* Nb2ZnRa3O9 (P-3m1): r²SCAN calculated Eg 3.36 eV
* beta-magnesium molybdate: an optimally tuned hybrid with spin-orbit coupling calculated Eg 6.25 eV; vs measured: band gap = 4.97 eV (single crystal, optical absorption edge)
* GaPd3AuNi (P-6m2): optPBE-vdW calculated Eg 0.00 eV
* InHg2CuSe4 (Cm): r²SCAN calculated Eg 0.00 eV
* Hg4BeS4Se (R3m): r2SCAN0 calculated Eg 1.25 eV
* In3Al2AsSb4 (I-4m2), (100) surface, 4.5 Å film: r²SCAN calculated Eg 0.94 eV
* RhNbSi (F-43m): HSE06 calculated Eg 1.17 eV
* Pb2PdCl6 (P21/c): HISS+SOC calculated Eg 3.57 eV
* C7H14ClNO2 (P21/m): HSE06 calculated Eg 6.69 eV
* In4P6S18 (P21/c): HSE06 calculated Eg 2.54 eV
* Pb2RbIO6 (P21/c): HSE06 calculated Eg 3.78 eV
* Pt2Zn4AlSi, (11-20) film, about 10 Å thick (on the ordered crystal's own axes), with Rh for the outermost Pt: PBEsol calculated Eg 0.00 eV